Computed values

formula	space group	system	method	remark	result	observed
PaRbS<sub>3</sub>	Pm-3m	F dopant on a S site	r²SCAN+rVV10 with HSE06 band edges	-	zero phonon line (hole capture at charge 0) 1.51 eV; relaxation energy (hole capture at charge 0) 0.29 eV; mean phonon energy (hole capture at charge 0) 50 meV; lower bound on the Huang Rhys factor (hole capture at charge 0) 5.7; classical barrier to nonradiative capture (hole capture at charge 0) 1.30 eV; emission peak if radiative (hole capture at charge 0) 1.22 eV	-
AlRhSc	Pnma	-	r2SCAN	-	mean Bader charge (Sc) 1.57 e; mean Bader charge (Rh) -2.98 e; mean Bader charge (Al) 1.41 e	-
melt-quenched amorphous Al<sub>0.4</sub>O<sub>0.6</sub>	-	Pt dopant on an Al site, site average	HSE06	this method failed its lab check; a learned potential made the glass	effective correlation energy U (charge 0) 0.79 eV; effective correlation energy U (charge -1) 1.89 eV; effective correlation energy U (charge -2) -0.24 eV	-
NbCrCaSrO<sub>6</sub>	Pc	-	r²SCAN+U	-	nearest neighbours (Cr–O) 1.98 Å; nearest neighbours (Nb–O) 1.98 Å; nearest neighbours (Ca–O) 2.40 Å; nearest neighbours (Sr–O) 2.49 Å	-
TaTiBa<sub>2</sub>O<sub>6</sub>	Fm-3m	W dopant on a Ta site, on 1 of 4 sublattice sites	r²SCAN+rVV10	doubtful	substitution energy 2.96 eV	-
Co<sub>2</sub>BaSi<sub>2</sub>O<sub>7</sub>	C2/c	-	r²SCAN+U	-	volume 13.3 Å³/atom	volume 13.22 Å³/atom (diffraction)
PuCsS<sub>2</sub>	R-3m	-	r²SCAN+rVV10 shifted to the HSE06 gap	-	refractive index at 589 nm (across c) 2.73; refractive index at 589 nm (along c) 2.22	-
La<sub>2</sub>Ge<sub>3</sub>	P-1	-	r2SCAN	-	electrons per atom (filled shells, La 5d) 2.1; band centre from the Fermi level (filled shells, La 5d) -2.32 eV; electrons per atom (filled shells, La 4f) 0.2; band centre from the Fermi level (filled shells, La 4f) -1.49 eV; electrons per atom (filled shells, Ge 4s) 1.4; band centre from the Fermi level (filled shells, Ge 4s) -8.22 eV	-
Cu<sub>2</sub>Ni	Cmcm	-	r2SCAN	-	states at the Fermi level 0.38 per eV per atom	-
SnZr<sub>5</sub>P<sub>2</sub>	I4/mcm	-	r2SCAN	-	field gradient Vzz (Sn) 2.92 ×10²¹ V/m²; field gradient's asymmetry (Sn) 0.00; field gradient Vzz (P) 2.29 ×10²¹ V/m²; field gradient's asymmetry (P) 0.10	-
NdTiO3	Pnma	at 300 K	r²SCAN+U	-	frequency below which heat is carried (50%) 64 cm-1; frequency below which heat is carried (90%) 263 cm-1	-
BeRuTa	P-62m	-	r2SCAN	-	interband ε2 (3 eV) 25; interband ε2 (5 eV) 14	-
GdLa<sub>2</sub>O<sub>3</sub>	P-3m1	-	r2SCAN	-	bulk modulus 135 GPa	-
Pt<sub>2</sub>Fe	Immm	-	r2SCAN	-	absorption of a small sphere in water (400 to 700 nm) 11 μm²/μm³; absorption of a small sphere in water (700 to 1350 nm) 3.6 μm²/μm³	-
Tl2NiVF6	Fm-3m	-	HSE06	-	calculated least direct gap 2.71 eV; calculated band gap with spin-orbit coupling 2.46 eV	-
Na2Ag2Al	Immm	-	r2SCAN	without LO-TO splitting	highest zone-center phonon 298 cm-1	-
AlAuZr	P-62m	-	r2SCAN	-	mean Bader charge (Zr) 1.67 e; mean Bader charge (Au) -3.11 e; mean Bader charge (Al) 1.44 e	-
SrBa<sub>2</sub>Ge<sub>2</sub>	C2/c	-	r2SCAN	-	interband ε2 (3 eV) 12; interband ε2 (5 eV) 4.0	-
URbSe<sub>2</sub>F	P2<sub>1</sub>/m	-	r²SCAN+rVV10 shifted to the HSE06 gap	-	calculated onset above band gap 0.09 eV; onset of direct absorption at 10 per μm 2.88 eV; direct absorption at 589 nm 0.00 per μm; efficiency of an ideal solar cell 0.5 μm thick by direct absorption 10.3 %	-
ZrPbK<sub>2</sub>Se<sub>4</sub>	P2/m	-	r2SCAN	-	calculated widest gap near the Fermi level 0.634 eV; calculated gap between filled and empty levels 0.634 eV	-
Rh<sub>2</sub>CoMgC	P4/mmm	-	r2SCAN	-	states at the Fermi level 0.38 per eV per atom	-
Sn<sub>8</sub>Pd<sub>2</sub>Ni	P-1	-	r2SCAN	-	states at the Fermi level per eV per atom of its element (Ni 3d) 0.42; states at the Fermi level per eV per atom of its element (Pd 4d) 0.19; states at the Fermi level per eV per atom of its element (Sn 5s) 0.082; states at the Fermi level per eV per atom of its element (Sn 5p) 0.44	-
TeSe3O	P1	electrons	r²SCAN+SOC	-	highest power factor over relaxation time (300 K) 13 ×10¹⁰ W/(m K² s); highest power factor over relaxation time (600 K) 24 ×10¹⁰ W/(m K² s); highest power factor over relaxation time (900 K) 26 ×10¹⁰ W/(m K² s)	-
Tc<sub>4</sub>RbO<sub>8</sub>	I4/m	-	r2SCAN	-	largest atomic moment 1.46 μB; magnetisation 0.00 T; size of the spin polarisation at Fermi level 0.00 %; lead of parallel spins over the best other order -138 meV per magnetic atom	-